Simulation summary

1. Ta3Ni4Si4 (Immm): DFT-r2SCAN real part of the dielectric function at 633 nm 9.0, imaginary permittivity ε″ at 633 nm 19
2. Sb2O3 (Fd-3m): DFT-r2SCAN total magnetic moment per atom 0.0 μB per atom
3. WTe2 (P-6m2, no. 187): r2SCAN + spin-orbit coupling (remark: The undoped crystal's own electrons and holes change the coefficient by 10 μV/K or more up to 10¹⁹ per cm³ at 900 K, and the second set's often at heavier doping and lower temperature too. Those values hang on the gap, and on giving electrons and holes the same relaxation time. r2SCAN usually makes a gap too narrow) thermoelectric power of the undoped crystal parallel to the a axis at 600 K -28 μV K⁻¹, thermoelectric power of the undoped crystal parallel to the a axis at 900 K -53 μV K⁻¹
4. TaS2 (0001)/hexagonal MoTe2 (0001) junction: r2SCAN+rVV10 shortest nearest-neighbor distance across the interface 3.52 Å, interfacial dipole 1.31 eV
5. laihunite (Fe3Si2O8), T = 300 K: r2SCAN+U phonon frequency below which 50% of the heat is carried for a grain size of 100 nm 93 1/cm, phonon frequency below which 90% of the heat is carried for a grain size of 100 nm 222 1/cm
6. non-crystalline Al2HfO5, missing O atom: DFT-HSE06 (remark: this method missed its lab check; a learned potential made the glass) σ of the vertical level E − E_V over sites, q = +2 → +1 0.28 eV, σ of the vertical level E − E_V over sites, q = +1 → +2 0.40 eV, σ of the vertical level E − E_V over sites, q = +1 → 0 0.25 eV, σ of the vertical level E − E_V over sites, q = 0 → +1 0.53 eV, σ of the vertical level E − E_V over sites, q = -1 → 0 0.35 eV, σ of the vertical level E − E_V over sites, q = -2 → -1 0.65 eV
7. amorphous Ge44As26Se20Te10: r2SCAN+rVV10 (remark: a learned potential made the glass; its conductivities tend to be high) minimum thermal conductivity κ_min at room temperature from the Cahill model 0.39 W/(m K), Cahill minimum lattice thermal conductivity κ_min at high temperature 0.40 W/(m K), P-wave velocity V_P 2.99 km s⁻¹, shear wave velocity 1.67 km s⁻¹
8. Hf6RuBi2 (P-62m, no. 189): DFT-r2SCAN R(450 nm) 49 %, R(550 nm) 52 %, R(633 nm) 54 %, R(650 nm) 54 %
9. L12 Ag3In, T = 300 K: DFT-r2SCAN (remark: metallic, and in good metals electrons carry most of the heat; the lattice part leaves out scattering by electrons, so may be too high) electronic part of the thermal conductivity at room temperature derived from the electrical resistivity via the W–F law 130 W/(m K), lattice thermal conductivity 1.9 W/(m K), lattice thermal conductivity without isotope scattering 1.9 W/(m K), lattice thermal conductivity κ_L for 100 nm grains 1.7 W/(m K), lattice thermal diffusivity 0.86 mm²/s, isochoric volumetric heat capacity 2.22 MJ/(m³ K), anharmonic phonon linewidth as a percentage of phonon frequency (weighted by heat capacity) 6.0
10. Al4SiC4 (P63mc): B1WC calculated band gap 2.1 eV [expt.: band gap = 2.5 eV (hexagonal wurtzite-type Al4SiC4, phase modulated spectroscopic ellipsometry)]
11. LuGa (Cmcm, no. 63): DFT-r2SCAN Ga 4p orbital occupancy per atom 2.4, E_F-referenced center of mass of the occupied Ga 4p partial DOS -2.20 eV
12. Pd (Fm-3m, no. 225): r2SCAN+D3 compressional wave velocity v_p 4.83 km s⁻¹, shear wave velocity 2.29 km s⁻¹, Debye temp. 310 K [expt.: longitudinal speed of sound = 4.64 km/s (cubic, 0 K), transverse speed of sound = 1900 m/s (fcc), Debye temperature = 275 K (from elastic constants, elastic constants extrapolated to 0 K)]
13. BiGaCl6 (R-3, no. 148): DFT-PBEsol electron effective mass m* 0.97 m_0
14. Y2IrPtAl4 (Amm2, no. 38): DFT-r2SCAN DOS at E_F 0.54 per eV per atom
15. Ba2GeO4 (P21/c, no. 14), F atom occupying an O lattice site, at (0.3, 0.51, 0.07), Wyckoff 4e, for the growth condition that minimizes the defect's E_f: r2SCAN with HSE06 band edges formation energy at the VBM for charge state +1 -2.13 eV, formation energy at the VBM for charge state 0 2.08 eV, formation energy at the VBM for charge state -1 5.50 eV
16. Re2SSeTe2 (R3m, no. 160): rVV10 total magnetic moment per atom 0.2 μB per atom
17. BaHfP2 (R-3m, no. 166), (11-20) slab, d_slab = 3.9 Å: DFT-HSE06 calculated direct gap E_g,dir 1.763 eV
18. Ti4GeN2 (Cmcm, no. 63), Sn atom occupying a Ti lattice site (14-fold site), substituted fraction x = 1/24: BEEF-vdW average DOS within approximately ±0.4 eV of the Fermi level 0.537 states/eV per atom
19. inverse perovskite La3InN: DFT-r2SCAN plasma energy ħω_p 3.1 eV, rms Fermi velocity 0.47 ×10⁶ m/s, ω_log 14 meV, ħω̄_2 20 meV, λ⟨ω²⟩ 130 meV², phonon energy ħω where cumulative λ(ω) reaches λ/2 12 meV
20. V6C5 (P-1), no spin: DFT-r2SCAN formation enthalpy -0.6 eV/atom
21. hexagonal Mn3Ge (P63/mmc): DFT-r2SCAN mean atomic volume 14 Å^3/atom
22. Ca2Ti3O8 (C2/m, no. 12), missing Ti atom, 4h site at (0, 0.27, 0.5): r2SCAN with HSE06 band edges unpaired-spin count for q = +4 2, unpaired-spin count for q = +3 1, unpaired-spin count for q = +2 0.00, unpaired-spin count for q = -1 1, unpaired-spin count for q = -2 0.00, unpaired-spin count for q = -4 0.00
23. BaCaCu2Ga2 (P-3m1, no. 164): DFT-r2SCAN worst-axis ρ_0λ 63.1 ×10⁻¹⁶ Ω m²
24. Zr2RuZn (P4/mmm, no. 123), Ir atom occupying a Ru lattice site, substituted fraction x = 1/8: DFT-PBEsol average DOS within approximately ±0.4 eV of the Fermi level 0.616 states/eV per atom
25. Ta3W4 (I4/mmm, no. 139): DFT-r2SCAN R(450 nm) 51 %, R(550 nm) 54 %, R(633 nm) 56 %, R(650 nm) 57 %
26. non-crystalline WO3, interstitial Ag atom: DFT-HSE06 (remark: this method failed its lab check; a learned potential made the glass) standard deviation of the (+2/+1) trap level above E_V among sites 0.16 eV
27. V6Mo5Fe (Immm, no. 71), (100) slab: DFT-r2SCAN surface energy γ 2.8 J/m^2
28. Rb2CdPb (Cmcm), neutral Rb vacancy, 32-atom cell: DFT-HSE06 (remark: doubtful) net spin magnetic moment per cell 1 μ_B
29. Cu2Sn3 (P63/mmc, no. 194): DFT-PBEsol formation enthalpy 0.0 eV/atom
30. SmErNCl3 (C2/m, no. 12): r2SCAN+rVV10 electron DOS mass m_de 1.6 m_0, effective DOS N_c (T = 300 K) 4.9e+19 per cm³, energy separation between the two lowest conduction bands 1.42 eV, effective hole mass 2.3 m_0, m*_DOS,h 7.5 m_0, N_V (300 K) 5.1e+20 per cm³
31. MnRuPtZn (F-43m, no. 216): DFT-r2SCAN dip position in the reflection spectrum 420 nm, dip reflectance 51 %
32. Ca2Zr3O8 (C2/m), Li on Ca's site, in the growth that favours it most: r2SCAN with HSE06 band edges (remark: further charges may be stable) defect formation enthalpy with the Fermi energy at midgap 0.88 eV